Task: estimate the MACE-MPA-0 (machine-learned potential) result for PdAu2Cu9 in #164.
Answer: shear modulus (Hill average) 49.85 GPa, Young's modulus (Hill average) 133.4 GPa, elastic constant C11 220.8 GPa, elastic constant C12 103.7 GPa, elastic constant C13 88.59 GPa and elastic constant C33 235.5 GPa

Task: estimate the PET-OMat-S (machine-learned potential) result for IrNi2ZnB in #123.
Answer: shear modulus (Hill average) 79.23 GPa, Young's modulus (Hill average) 209.1 GPa, elastic constant C11 352.4 GPa, elastic constant C12 100.6 GPa, elastic constant C13 90.21 GPa and elastic constant C33 487.2 GPa

In the lab, GaAs (F-43m) shows a shear modulus of 46.6 GPa and a Poisson's ratio of 0.24. In the lab, GaAs (zincblende, F-43m) shows a Young's modulus of 120 GPa.
Task: estimate the GFN1-xTB (tight binding) result for SC16 gallium(III) arsenide.
Answer: shear modulus (Hill average) 33.51 GPa, Young's modulus (Hill average) 83.47 GPa, elastic constant C11 100.8 GPa, elastic constant C12 31.50 GPa, elastic constant C44 32.77 GPa and Poisson's ratio (Hill average) 0.245

Task: estimate the vdW-DF3-opt2 result for HP3-silicon(IV) sulfide.
Answer: shear modulus (Hill average) 21.05 GPa, Young's modulus (Hill average) 51.57 GPa, elastic constant C11 59.47 GPa, elastic constant C12 -0.72 GPa, elastic constant C13 32.41 GPa and elastic constant C33 55.14 GPa

Task: estimate the PET-MAD-S 1.6 (machine-learned potential) result for RbK2Bi in P-6m2.
Answer: shear modulus (Hill average) 6.88 GPa, Young's modulus (Hill average) 17.10 GPa, elastic constant C11 21.94 GPa, elastic constant C12 8.84 GPa, elastic constant C13 3.65 GPa and elastic constant C33 23.45 GPa

Task: estimate the PET-OMat-S (machine-learned potential) result for PbZnSSe in #156.
Answer: shear modulus (Hill average) 20.07 GPa, Young's modulus (Hill average) 52.34 GPa, elastic constant C11 75.82 GPa, elastic constant C12 28.46 GPa, elastic constant C13 31.21 GPa and elastic constant C33 67.78 GPa

Task: estimate the PET-MAD-S 1.6+D3(BJ) (machine-learned potential) result for Mg2CdZn2S5 in #119.
Answer: shear modulus (Hill average) 23.54 GPa, Young's modulus (Hill average) 63.28 GPa, elastic constant C11 107.6 GPa, elastic constant C12 35.06 GPa, elastic constant C13 58.48 GPa and elastic constant C33 89.00 GPa

Task: estimate the SevenNet-0 (machine-learned potential) result for NbNi2Al in P4/mmm.
Answer: shear modulus (Hill average) 49.41 GPa, Young's modulus (Hill average) 136.4 GPa, elastic constant C11 228.0 GPa, elastic constant C12 157.8 GPa, elastic constant C13 172.5 GPa and elastic constant C33 252.6 GPa

Task: estimate the PET-OMAD-S (machine-learned potential) result for MgLaAgP2 in #156.
Answer: shear modulus (Hill average) 37.26 GPa, Young's modulus (Hill average) 95.98 GPa, elastic constant C11 130.4 GPa, elastic constant C12 49.17 GPa, elastic constant C13 50.78 GPa and elastic constant C33 117.7 GPa

Task: estimate the rigid-ion Morse (force field) result for CaZn2O3 in #71.
Answer: shear modulus (Hill average) 60.74 GPa, Young's modulus (Hill average) 159.2 GPa, Poisson's ratio (Hill average) 0.310, longitudinal speed of sound in a polycrystal 6.365 km/s, transverse speed of sound in a polycrystal 3.339 km/s and elastic Debye temperature 498.2 K

Q: What does DFT (PBEsol) give for Zn3STe2 in #44?
A: The shear modulus (Hill average) is 26.99 GPa, the Young's modulus (Hill average) is 70.00 GPa, the Poisson's ratio (Hill average) is 0.297, the longitudinal speed of sound in a polycrystal is 4.154 km/s and the transverse speed of sound in a polycrystal is 2.233 km/s.

Task: estimate the DFT (r2SCAN) result for Si24H56BiI9N4 in #2.
Answer: shear modulus (Hill average) 1.60 GPa, Young's modulus (Hill average) 4.12 GPa, Poisson's ratio (Hill average) 0.291, longitudinal speed of sound in a polycrystal 1.696 km/s and transverse speed of sound in a polycrystal 0.921 km/s